Computed values

With evGW0 from r2SCAN, we obtain for YOF (P21/m) a minimum direct band gap (evGW0) of 7.83 eV. When YOF (R-3m) is measured, the band gap is 7.2 eV (powder).